Calculated properties

According to hybrid DFT (HSE06), a Cu atom occupying a Ga lattice site adjacent to an As vacancy defect in ZB GaAs has a total spin moment for q = +1 of 0 Bohr magnetons and a total spin moment for q = -1 of 0 Bohr magnetons.
At the DFT (r2SCAN) level, the (011) facet of ordered Hf1.5Ti0.5N (space group Amm2) (top layer half a plane of N, then Hf and, on the other side, top layer half a plane of N, then Hf, Hf, N and Ti) shows an averaged surface energy E_surf of 2.57 J m⁻² and an average isotropic surface stress (positive = tensile) of 0.9 N/m.
At the DFT (r2SCAN) level, Mn4BiAs2 (space group P63/mmc) shows a net magnetization of 0.00 Bohr magnetons per atom.
According to r2SCAN+rVV10, Fm-3m LaS(100) on Cmc21 Bi2SiO5(110) (remark: this method failed a lab check: work of separation) has an ideal work of separation (W_sep) of 2.10 J m⁻².
According to v2-sregTM, Sn2Cu5S7 (space group C2) (-1.2% biaxial strain in the (100) plane) has a mean density of states in a window of roughly ±0.4 eV centred on EF of 0.379 states/eV per atom.
According to r2SCAN with HSE06 band edges, an O atom occupying a P lattice site in NaP (space group P212121) (site 4a at 0.15 0.18 0.12, in the growth that favours it most) has a formation energy with the Fermi level at midgap of 2.27 eV.
According to CAM-B3LYP, a Zr atom occupying a Li lattice site (site 2 of 2) in Föppl-structure LiO (1 in 16) (remark: doubtful) has a calculated largest eigenvalue gap in the neighborhood of the Fermi level of 4.770 eV. Experiment gives undoped LiO (P63/mmc) an optical gap of 3.0 eV (powder, 295 K, UV/Vis diffuse reflectance).
According to r2SCAN+rVV10, BaCdSbH (space group P4/nmm) has a magnitude of CQ(H) of 0.0056 MHz and a highest ν_NQR(H) of 0.0042 MHz.
At the r2SCAN+rVV10 shifted to the HSE06 gap level, SrHBr3 (space group Pna21) shows a RI (long-wavelength limit) of 1.82, a high-frequency dielectric constant ε∞ of 3.32, a n at 589 nm of 1.86, a zero-frequency electronic birefringence Δn(0) of 0.074, an optical anisotropy Δn (589 nm) of 0.081 and an Abbe number of 34.
At the DFT (r2SCAN) level, CsGd(CO3)2 (space group P-1) shows a ratio of bulk modulus to shear modulus of 2.15, a longitudinal sound velocity vL of 4.13 km s⁻¹, a vt of 2.22 km s⁻¹, a Debye velocity of 2.47 km s⁻¹, a T_Debye of 304 K and a minimum lattice thermal conductivity of 0.81 W/m-K.
At the DFT (r2SCAN) level, Ca2Rh3IrSi4 (space group P-4m2) shows a bulk elastic modulus of 146 GPa.
At the PET-OMat-S (machine-learned potential) level, ordered BaSe0.5Te0.5 (space group P4/mmm) shows a cell volume per atom of 41.1 Å³ per atom.
At the DFT (r2SCAN) level, ScMgRh4Ga2 (space group P4/mmm) shows a CIELAB lightness L* of 77, an a* of -3, a CIELAB yellow-blue coordinate b* of 10 and a colour coordinate C* (CIELAB) of 10.
At the DFT (r2SCAN) level, NaCe2N3 (space group Immm) shows an electron band mass of 18.00 m_e.
According to DFT-PBEsol, La3Al15Hf5O37 (space group Cc) (remark: doubtful: the cell isn't fully relaxed) has an elastic-constant Debye temperature TD of 513.7 K.
According to r2SCAN+U, Cr2(PO4)I (space group P21/c) has an average on-site IFC (Cr) of 180 N/m, an average on-site IFC (P) of 985 N/m, an average on-site IFC (O) of 353 N/m and an average on-site IFC (I) of 60 N/m.